1. Al₃GaNAs₃ [R3m, No. 160]: SevenNet-l3i5 (machine-learned potential) mean atomic volume 20.3 A^3/atom
2. sudovikovite (PtSe₂): rVV10 mean atomic volume 21.8 A^3/atom; vs observed: volume = 20.18 Å³/atom (diffraction)
3. Cu₂AgPSe₄ [I4̄2m, No. 121]: SevenNet-l3i5 (machine-learned potential) mean atomic volume 22.3 A^3/atom
4. Al₂MoSc [Immm, No. 71]: DFT-r2SCAN mean atomic volume 16.6 A^3/atom
5. NaSr₂AlC₄N₈ [Pban, No. 50]: HSEsol mean atomic volume 13.1 A^3/atom
6. ordered SrMg₀.₅Zn₀.₅ [P4/mmm, No. 123]: PET-OMat-S (machine-learned potential) mean atomic volume 33.1 A^3/atom
7. Cu₃RhLa₄ [Pmm2, No. 25]: BEEF-vdW mean atomic volume 25.6 A^3/atom
8. cubic BAs: MACE-MPA-0 (machine-learned potential) mean atomic volume 13.9 A^3/atom; vs observed: volume = 13.63 Å³/atom (diffraction)
9. FeMnGe [Pmmn, No. 59]: DFT-PBEsol mean atomic volume 12.6 A^3/atom
10. CO₂ [Cmce, No. 64]: DFT (LDA) mean atomic volume 12.4 A^3/atom; vs observed: CO2 (Pa-3): volume = 14.82 Å³/atom (150 K, diffraction)
11. Pb₂AgCsBr₆ [R3, No. 146]: r2SCAN+rVV10 mean atomic volume 35.8 A^3/atom
12. Pt₂LaLi₃ [C2/m, No. 12]: DFT-r2SCAN mean atomic volume 18.4 A^3/atom